Task: estimate the DFT-PBEsol result for AsBa2O6Sb in Fm-3m.
Answer: shear modulus (VRH average) 72.79 GPa, Hill-averaged Young's modulus 186.6 GPa, Poisson's ratio (Hill) 0.281, v_L (polycrystal) 5.939 km s⁻¹, transverse sound velocity v_t of the polycrystalline aggregate 3.275 km s⁻¹ and Debye temperature from elastic wave velocities 452.1 K

Q: What does MACE-MPA-0 (machine-learned potential) give for Zn4Al3GaAs4O4 in P1?
A: The shear modulus (VRH average) is 25.98 GPa, the Hill-averaged Young's modulus is 70.66 GPa, the Poisson's ratio (Hill) is 0.360, the v_L (polycrystal) is 4.997 km s⁻¹, the transverse sound velocity v_t of the polycrystalline aggregate is 2.337 km s⁻¹ and the Debye temperature from elastic wave velocities is 305.0 K.

Task: estimate the MACE-MPA-0 (machine-learned potential) result for GaLa2Se in R-3m.
Answer: shear modulus (VRH average) 21.92 GPa, Hill-averaged Young's modulus 58.01 GPa, elastic stiffness coefficient c11 76.90 GPa, elastic stiffness coefficient c12 35.65 GPa, elastic stiffness coefficient c13 46.00 GPa and elastic stiffness coefficient c33 86.67 GPa

Task: estimate the PET-OMat-S (machine-learned potential) result for ordered HgSn0.5Si0.5P2 in I-4.
Answer: shear modulus (VRH average) 31.36 GPa, Hill-averaged Young's modulus 80.53 GPa, elastic stiffness coefficient c11 91.15 GPa, elastic stiffness coefficient c12 45.58 GPa, elastic stiffness coefficient c13 49.92 GPa and elastic stiffness coefficient c33 85.59 GPa

Task: estimate the SevenNet-l3i5 (machine-learned potential) result for Rh7Ti in Fm-3m.
Answer: shear modulus (VRH average) 87.84 GPa, Hill-averaged Young's modulus 236.0 GPa, elastic stiffness coefficient c11 315.6 GPa, elastic stiffness coefficient c12 218.7 GPa, elastic stiffness coefficient c44 130.7 GPa and Poisson's ratio (Hill) 0.343

Task: estimate the SevenNet-l3i5 (machine-learned potential) result for CaCl6SbTl in P312.
Answer: shear modulus (VRH average) 3.37 GPa, Hill-averaged Young's modulus 9.25 GPa, elastic stiffness coefficient c11 23.85 GPa, elastic stiffness coefficient c12 14.77 GPa, elastic stiffness coefficient c13 7.79 GPa and elastic stiffness coefficient c33 12.30 GPa

Task: estimate the SevenNet-0 (machine-learned potential) result for Ir5Ta in Cmmm.
Answer: shear modulus (VRH average) 60.14 GPa, Hill-averaged Young's modulus 170.3 GPa, Poisson's ratio (Hill) 0.416, v_L (polycrystal) 4.459 km s⁻¹, transverse sound velocity v_t of the polycrystalline aggregate 1.691 km s⁻¹ and Debye temperature from elastic wave velocities 231.4 K

Task: estimate the PET-OMAD-S+D3(BJ) (machine-learned potential) result for ordered InTe0.5Se0.5 in P-6m2.
Answer: shear modulus (VRH average) 16.36 GPa, Hill-averaged Young's modulus 41.80 GPa, elastic stiffness coefficient c11 60.41 GPa, elastic stiffness coefficient c12 24.90 GPa, elastic stiffness coefficient c13 17.08 GPa and elastic stiffness coefficient c33 47.17 GPa

Q: What does PET-MAD-S 1.6 (machine-learned potential) give for LiCaLuF6 in P3?
A: The shear modulus (VRH average) is 46.36 GPa, the Hill-averaged Young's modulus is 118.1 GPa, the elastic stiffness coefficient c11 is 126.8 GPa, the elastic stiffness coefficient c12 is 55.60 GPa, the elastic stiffness coefficient c13 is 63.74 GPa and the elastic stiffness coefficient c33 is 173.0 GPa.

Task: estimate the HSE06+D3(BJ) result for ordered Zr0.5Ti0.5MoS4 in Cm.
Answer: shear modulus (VRH average) 37.09 GPa, Hill-averaged Young's modulus 91.95 GPa, ω_max(Γ) of the simulation cell 430.6 cm⁻¹, formation energy referenced to the Pm phases of TiMoS4 and ZrMoS4 7.822 meV/atom and Poisson's ratio (Hill) 0.239

Q: What does MACE-MPA-0 (machine-learned potential) give for Mn2W5 in C2/m?
A: The shear modulus (VRH average) is 104.8 GPa, the Hill-averaged Young's modulus is 275.1 GPa, the Poisson's ratio (Hill) is 0.312, the v_L (polycrystal) is 4.830 km s⁻¹, the transverse sound velocity v_t of the polycrystalline aggregate is 2.526 km s⁻¹ and the Debye temperature from elastic wave velocities is 342.2 K.

Task: estimate the DFT-PBEsol result for Al3In3PSb5 in P3m1.
Answer: shear modulus (VRH average) 24.16 GPa, Hill-averaged Young's modulus 62.55 GPa, elastic stiffness coefficient c11 85.14 GPa, elastic stiffness coefficient c12 38.31 GPa, elastic stiffness coefficient c13 26.76 GPa and elastic stiffness coefficient c33 103.1 GPa

Task: estimate the PET-OMat-S (machine-learned potential) result for Sr2ZnGe3 in Cm.
Answer: shear modulus (VRH average) 19.46 GPa, Hill-averaged Young's modulus 49.34 GPa, Poisson's ratio (Hill) 0.268, v_L (polycrystal) 3.457 km s⁻¹, transverse sound velocity v_t of the polycrystalline aggregate 1.947 km s⁻¹ and Debye temperature from elastic wave velocities 221.4 K

Task: estimate the DFT-PBEsol result for ordered Hg0.8Zn0.2Se0.8Te0.2 in Imm2.
Answer: shear modulus (VRH average) 15.84 GPa, Hill-averaged Young's modulus 43.08 GPa, Poisson's ratio (Hill) 0.360, v_L (polycrystal) 3.083 km s⁻¹, transverse sound velocity v_t of the polycrystalline aggregate 1.442 km s⁻¹ and Debye temperature from elastic wave velocities 158.1 K

Task: estimate the MACE-MPA-0 (machine-learned potential) result for BaO in F-43m.
Answer: shear modulus (VRH average) 10.35 GPa, Hill-averaged Young's modulus 29.06 GPa, elastic stiffness coefficient c11 56.48 GPa, elastic stiffness coefficient c12 47.62 GPa, elastic stiffness coefficient c44 18.05 GPa and Poisson's ratio (Hill) 0.404
As measured, BaO (Fm-3m) has a shear modulus of 35.4 GPa. As measured, BaO (rock salt, Fm-3m) has a Poisson's ratio of 0.256 (single crystal, 298 K, Hill average from single-crystal constants, ultrasonic pulse).

Task: estimate the MACE-MPA-0 (machine-learned potential) result for MnNi4Pd3 in Immm.
Answer: shear modulus (VRH average) 71.15 GPa, Hill-averaged Young's modulus 186.8 GPa, Poisson's ratio (Hill) 0.312, v_L (polycrystal) 5.197 km s⁻¹, transverse sound velocity v_t of the polycrystalline aggregate 2.714 km s⁻¹ and Debye temperature from elastic wave velocities 383.6 K

Task: estimate the Stillinger-Weber (force field) result for Cd2HgS2Se in Imm2.
Answer: shear modulus (VRH average) 32.13 GPa, Hill-averaged Young's modulus 81.63 GPa, Poisson's ratio (Hill) 0.270, v_L (polycrystal) 4.097 km s⁻¹, transverse sound velocity v_t of the polycrystalline aggregate 2.298 km s⁻¹ and Debye temperature from elastic wave velocities 257.5 K

Task: estimate the PET-MAD-S 1.6 (machine-learned potential) result for CdInLaSr in F-43m.
Answer: shear modulus (VRH average) 22.74 GPa, Hill-averaged Young's modulus 57.58 GPa, elastic stiffness coefficient c11 59.02 GPa, elastic stiffness coefficient c12 31.96 GPa, elastic stiffness coefficient c44 32.21 GPa and Poisson's ratio (Hill) 0.266

Q: What does MACE-MPA-0 (machine-learned potential) give for Ca2Co3Cu in R-3m?
A: The shear modulus (VRH average) is 35.45 GPa, the Hill-averaged Young's modulus is 93.03 GPa, the elastic stiffness coefficient c11 is 144.3 GPa, the elastic stiffness coefficient c12 is 73.01 GPa, the elastic stiffness coefficient c13 is 48.10 GPa and the elastic stiffness coefficient c33 is 123.7 GPa.

Q: What does MACE-MPA-0 (machine-learned potential) give for AgKRbSb in Ama2?
A: The shear modulus (VRH average) is 6.15 GPa, the Hill-averaged Young's modulus is 16.38 GPa, the ω_max(Γ) of the simulation cell is 185.0 cm⁻¹, the formation energy referenced to the Cmcm phases of Rb2AgSb and K2AgSb is 6.723 meV/atom, the Poisson's ratio (Hill) is 0.332 and the v_L (polycrystal) is 2.479 km s⁻¹.

Task: estimate the PET-OMAD-S (machine-learned potential) result for CdCu3S3Se in Pmm2.
Answer: shear modulus (VRH average) 15.47 GPa, Hill-averaged Young's modulus 43.59 GPa, Poisson's ratio (Hill) 0.409, v_L (polycrystal) 4.415 km s⁻¹, transverse sound velocity v_t of the polycrystalline aggregate 1.734 km s⁻¹ and Debye temperature from elastic wave velocities 218.2 K

Q: What does MACE-MPA-0 (machine-learned potential) give for InAlBSb3 in P3m1?
A: The shear modulus (VRH average) is 20.14 GPa, the Hill-averaged Young's modulus is 53.70 GPa, the elastic stiffness coefficient c11 is 74.99 GPa, the elastic stiffness coefficient c12 is 36.74 GPa, the elastic stiffness coefficient c13 is 38.60 GPa and the elastic stiffness coefficient c33 is 113.0 GPa.

Q: What does EAM (force field) give for MoTa7 in I4/mmm?
A: The shear modulus (VRH average) is 71.86 GPa, the Hill-averaged Young's modulus is 192.3 GPa, the elastic stiffness coefficient c11 is 303.1 GPa, the elastic stiffness coefficient c12 is 126.6 GPa, the elastic stiffness coefficient c13 is 162.7 GPa and the elastic stiffness coefficient c33 is 272.1 GPa.

Task: estimate the PET-OMAD-S (machine-learned potential) result for In5AlP4Sb2 in Cm.
Answer: shear modulus (VRH average) 26.80 GPa, Hill-averaged Young's modulus 69.32 GPa, Poisson's ratio (Hill) 0.293, theoretical Vickers hardness (H_v, empirical model) 4.047 GPa, v_L (polycrystal) 4.322 km s⁻¹ and transverse sound velocity v_t of the polycrystalline aggregate 2.337 km s⁻¹